First-principles data

[r2SCAN meta-GGA] BaBi2F8 (space group C2/m): E(VB) − E(VB−1) = 0.33 eV
[HSE06 hybrid DFT] GeSe (space group Imm2): volume = 26 Å³/atom [measured: GeSe (Pnma): volume = 22.57 Å³/atom (diffraction)]
[r2SCAN meta-GGA] NaIO2F2 (space group Cmcm), (111) facet, a half layer of NaF2 termination above O, from the bulk band edges: surface electron affinity (EA) = 2.6 eV
[r2SCAN meta-GGA] Ba3LaPt2O9 (space group C2/c): ħω_p = 0.54 eV, square root of the mean-square Fermi velocity = 0.72 ×10⁵ m/s, ρ·λ = 137 ×10⁻¹⁶ Ω m², minimum plasma energy ħω_p = 0.40 eV, largest principal plasma frequency = 0.68 eV, resistivity–mean free path product along the best axis = 93.8 ×10⁻¹⁶ Ω m²
[r2SCAN meta-GGA] Ca4Ru6O19 (space group I23): energy above the hull (EAH) = 60 meV per atom, energy of cohesion = 5.17 eV per atom, crystallographic density Dx = 4.76 g/cm³
[r²SCAN shifted to the HSE06 gap] Fr2NaCrH6 (space group P-3m1): refractive index extrapolated to infinite wavelength = 1.69, electronic part of the relative permittivity (εel) = 2.86, real part of the complex refractive index at 589 nm = 1.72, long-wavelength refractive-index anisotropy = 0.011, Δn at 589 nm = 0.012, Abbe number = 29
[r2SCAN meta-GGA] CaAl12O19 (space group P6_3mc) (remark: signs depend on the cell's orientation): electronic contribution to the electro-optic coefficient r33 = 0.03 pm/V, electronic contribution to the electro-optic coefficient r51 = -0.04 pm/V, electronic contribution to the electro-optic coefficient r13 = -0.04 pm/V
[r2SCAN meta-GGA] Nb12RuSn3 (space group Pmmm): interband ε2 at 3 eV = 18, interband ε2 at 5 eV = 10